## Ca₄IrRh₃Ag₂ [Cm, monoclinic]
DFT-PBEsol results
V/N: 20.6 Å³/atom

## Mg₂RhCuSb₂ [P4̄m2, tetragonal]
DFT-r2SCAN results
V/N: 19.8 Å³/atom

## Ca(V₀.₁₂₅Al₀.₈₇₅)₂O₄ [Pnma, orthorhombic], random substitutional alloy
r2SCAN+U results
V/N: 9.6 Å³/atom

## VZn [P2₁/m, monoclinic]
PET-MAD-S 1.6 (machine-learned potential) results
V/N: 13.4 Å³/atom

## Rb₃Pb₂NpTe₆ [C2/m, monoclinic]
r2SCAN+rVV10 results
V/N: 38.6 Å³/atom

## NbNiSn [F4̄3m, cubic], pressure: 4.5 GPa
DFT-r2SCAN results
V/N: 17.3 Å³/atom

## HfWSi [P6̄2m, hexagonal]
optPBE-vdW results
V/N: 16.7 Å³/atom

## LaIr₂O₆ [P3̄1m, trigonal]
DFT-r2SCAN results
V/N: 13.6 Å³/atom

## CuPtSe₂ [P2/m, monoclinic]
r2SCAN+rVV10 results
V/N: 18.6 Å³/atom

## TaNi₆Al [P4/mmm, tetragonal]
DFT-r2SCAN results
V/N: 11.5 Å³/atom

## Ca₃PBr₃ [Pm3̄m, cubic], -1% uniaxial deformation along [001]
PET-OMat-S (machine-learned potential) results
V/N: 29.1 Å³/atom

## alpha-SnS [Pnma, orthorhombic], under biaxial strain of +1.5% in the (001) plane
MACE-MPA-0 (machine-learned potential) results
V/N: 26.5 Å³/atom
lab value: unstrained SnS (Pnma): volume = 24.54 Å³/atom (diffraction)

## ZnInPS [R3m, rhombohedral]
PET-OMAD-S (machine-learned potential) results
V/N: 22.6 Å³/atom

## FeNi3Ag [Cmcm]
PET-OMat-S (machine-learned potential) results
V/N: 12.3 Å³/atom

## Mo₂RhPt [Pmmm, orthorhombic]
DFT-r2SCAN results
V/N: 14.8 Å³/atom

## Cd2RhAl3 [R-3m], at 10 GPa
DFT-r2SCAN results
V/N: 15.7 Å³/atom

## VRuRhPt [Pmmm]
DFT-r2SCAN results
V/N: 13.8 Å³/atom

## MoFe₂GaN [P4/mmm, tetragonal]
DFT-PBEsol results
V/N: 11.5 Å³/atom

## GdPtCrO₆ [P3̄1c, trigonal]
DFT-r2SCAN results
V/N: 12.2 Å³/atom

## BiS₂ [C2/m, monoclinic], +1.6% uniaxial deformation along [001]
r2SCAN+D3(BJ) results
V/N: 24.3 Å³/atom

## ScHfFeCo [F4̄3m, cubic]
DFT-r2SCAN results
V/N: 15.4 Å³/atom

## InGeSb₂ [R3̄m, rhombohedral]
PET-OMat-S (machine-learned potential) results
V/N: 26.8 Å³/atom

## 2H-BaNiO3 [P63/mmc], -2% uniaxial strain along [0001]
DFT-PBEsol results
V/N: 12.7 Å³/atom
lab value: unstrained BaNiO3 (P63/mmc): volume = 13.20 Å³/atom (diffraction)

## ZnSiP2 [P-4m2]
DFT-r2SCAN results
V/N: 18.9 Å³/atom

## Lu₂InS [R3̄m, rhombohedral]
DFT-PBEsol results
V/N: 22.3 Å³/atom

## Au₂TaAl [P4mm, tetragonal]
DFT-r2SCAN results
V/N: 16.7 Å³/atom

## Ca₅ScZn₆ [Cmmm, orthorhombic]
DFT-r2SCAN results
V/N: 23.2 Å³/atom

## Sr₂PtAu₃Ga₄ [P4̄m2, tetragonal]
DFT-r2SCAN results
V/N: 21.0 Å³/atom

## AgAuP₂O₄ [Pm, monoclinic], 2/2 superlattice
r2SCAN+D3(BJ) results
V/N: 14.8 Å³/atom

## Li₂O [P4₂/mnm, tetragonal]
DFT-r2SCAN results
V/N: 9.3 Å³/atom
lab value: Li2O (Fm-3m): volume = 8.23 Å³/atom (diffraction)

## CaZnBi [C2/m, monoclinic]
r2SCAN+rVV10 results
V/N: 27.6 Å³/atom

## PdSeO₄ [C2/c, monoclinic]
r2SCAN+rVV10 results
V/N: 14.0 Å³/atom